Calculated properties

chalcostibite CuSbS2 by HSE => computed minimum vertical band gap 1.718 eV; vs experiment: smallest direct gap = 1.41 eV (orthorhombic chalcostibite, powder, UV-VIS-NIR diffuse reflectance)
CdGaSb3 (cadmium gallium antimonide) (space group No. 33) by r²SCANh => mean atomic volume 32.8 Å³ per atom
CaCuVO4F (space group No. 15) by r²SCAN => calculated density 3.95 g/cc, E_hull (compound itself excluded from the hull) 45 meV/atom, cohesive energy 5.39 eV per atom
BaCrSe3 (barium chromium selenide) (space group No. 221) by r²SCAN+SOC (remark: not the ground state) => net magnetization 0.57 μB per atom
C4H5NO4S (space group P-1), +4.5% biaxial strain in the (001) plane by PET-OMat-S+D3(BJ) (machine-learned potential) => mean atomic volume 10.6 Å³ per atom; vs experiment: unstrained C4H5NO4S (P-1): volume = 10.29 Å³/atom (150 K, diffraction)
MnSn2 intermetallic (space group No. 140) by r²SCAN => spin contribution to the Mn magnetic moment 3.71 Bohr magnetons; vs experiment: ordered moment = 2.3 μB (tetragonal, for Mn, neutron diffraction)
SrAg2GaIn intermetallic (space group No. 44) by HSE => computed band-gap energy 0.00 eV
BaAuSbSe3 (space group No. 11) by r²SCAN+rVV10 shifted to the HSE06 gap => computed absorption onset relative to the band gap 0.17 eV, photon energy at which the direct absorption coefficient reaches 10 μm⁻¹ 2.21 eV, linear absorption coefficient (direct transitions, 589 nm) 6.6 per μm, η_max of an ideal 0.5 μm thick solar cell (direct transitions only) 23.3 %
Sr2Ag3AuSn4 intermetallic (space group No. 115), 119Sn Mössbauer spectrum by r²SCAN => mean IS (vs. CaSnO3 or SnO2) 2.06 mm/s
SrAu2Zn3 intermetallic (space group No. 191) by r²SCAN => shear modulus μ 30.7 GPa, Young's modulus (Y) 81.8 GPa, ν 0.33, calculated density 9.65 g/cc, inverse volume compressibility 79.3 GPa, universal elastic anisotropy index 0.12
Cs2CaYbSb2 (cesium calcium ytterbium antimonide) (space group No. 115) by r²SCAN+rVV10 => ΔE_hull 1 meV/atom, cohesive energy 2.93 eV per atom, calculated density 4.75 g/cc, SOC-corrected formation energy -0.982 eV per atom
cubic CoSi2(110) on cubic MnSe(100) by r²SCAN+rVV10 => smallest cross-interface atomic separation 2.50 Å, interfacial dipole energy 0.85 eV
Cd3STe2 (space group No. 44) by DD-RSH-CAM => computed minimum vertical band gap 1.632 eV
K2SrNp2O7 (potassium strontium neptunium oxide) (space group No. 139) by r²SCAN => electron DOS effective mass 5.4 m_0, conduction-band effective DOS at 300 K 3.1e+20 cm^-3, energy difference from the first conduction band to the next with the same spin 0.00 eV, valence-band hole effective mass 2.9 m_0, hole DOS effective mass 3.6 m_0, effective density of states in the valence band at 300 K 1.7e+20 cm^-3
Ag3BO3 (space group No. 167) by r²SCAN shifted to the HSE06 gap => static index of refraction (electronic only) 2.15, ε_∞ 4.61, n(589 nm) 2.24, Δn(λ → ∞) 0.115, birefringence Δn at 589 nm 0.132, photon energy at which the direct absorption coefficient reaches 1 μm⁻¹ 3.08 eV
PtTe (space group R-3m) by revTPSS => formation energy from the elements -0.28 eV per atom